Calculated properties

With r2SCAN, we obtain for theta-aluminum(III) oxide (space group C2/m) ((001) biaxial strain, ε = +2%) a largest Al–ligand distance in the first coordination shell of 2.028 angstrom and an ε⊥ (normal to the (001) plane) of -0.904 %.

With r2SCAN + SOC, we obtain for triclinic MnIn(BO3)2 (space group P-1) a magnetocrystalline anisotropy constant of 1.12 MJ/m³ and an E_MAE of 0.69 meV per magnetic atom.

Calculations on CaV2O6 (space group C2/m) (-4.5% biaxial strain in the (001) plane, other dimensions held) with r2SCAN (remark: without LO-TO splitting) yield a highest phonon wavenumber at q = 0 (without LO–TO splitting) of 1012 cm^-1. Experimentally, unstrained CaV2O6 (C2/m) has a highest zone-centre phonon of 958 cm⁻¹ (powder, Raman spectroscopy).

With r2SCAN, we obtain for tetragonal WMn2Ni9 (space group P4/mmm) a magnitude of ms(Mn) with SOC of 3.67 Bohr magnetons.

Calculations on hexagonal VIrSi (space group P-62m) with MACE-MPA-0 (machine-learned potential) (remark: without LO-TO splitting) yield a highest phonon wavenumber at q = 0 (without LO–TO splitting) of 452 cm^-1.

Calculations on monoclinic SrPbSiS4 (space group P21/m) with r2SCAN+rVV10 yield an E_f of -1.3 eV per atom.

With HSE06, we obtain for a (11-20)-oriented surface of trigonal La3BiS2 (space group P-3m1) (6.4 Å thin film) (remark: doubtful: it includes the strain energy of another functional's geometry) a surface energy γ of 0.9 J m-2.

With r2SCAN, we obtain for In5Sn (space group R32) a CIELAB lightness L* of 97, an a* value of 0.00, a CIELAB b* of 0.00 and a CIE 1976 a,b chroma of 0.00.

With r2SCAN, we obtain for monoclinic Li4PdZrO6 (space group C2) an energy above the convex hull of 24 meV atom⁻¹, a cohesive energy of 4.94 eV per atom and a density of 4.64 g/cm³.

With HSE06 + SOC, we obtain for electrons in tetragonal La5AgS8 (space group I-4) a S (300 K, doping 1e+18 cm⁻³) of -458 μV/K, a S (300 K, doping 1e+19 cm⁻³) of -264 μV/K, a S (300 K, doping 1e+20 cm⁻³) of -100 μV/K and a S (300 K, doping 1e+21 cm⁻³) of -38 μV/K.

With r2SCAN, we obtain for a (112)-oriented surface of tetragonal CuInSiS4 (space group I-4) (terminated by 2 S over S, from the bulk band edges) an E_vac − E_CBM of 4.5 eV.

With r2SCAN with the gap of HSE06, with independent particles, we obtain for monoclinic ScIn2S4 (space group C2/m) (gap: HSE06, wavelength: 470, height: 94) a maximum refractive index over all polarization directions at a wavelength of 470 nm of 3.12.

With PBEsol, we obtain for a neutral lanthanum vacancy (6-fold site) in triclinic La5B2N4O2 (space group P-1) (supercell size: 26 atoms, reference: pure elements) (remark: doubtful: it relaxed to a cell whose proportions differ from the given one's by over 8%) an energy of formation of 3.1 eV.

With r2SCAN, we obtain for hexagonal MgMn3Rh3P4 (space group P-6m2) an E_f of -0.8 eV per atom.

Calculations on the O 1s core level of trigonal GeSi3O8 (space group P3221) (reference: IrO2, in space group 136) with r2SCAN yield a binding energy relative to the valence band maximum of 529.28 eV, a core-level binding energy shift of -0.72 eV, an initial-state CLS of -3.87 eV and a screening correction to the initial-state core-level shift of 3.16 eV.

Calculations on IrZnBi (space group I4/mmm) with r2SCAN yield an E_f of 0.0 eV per atom.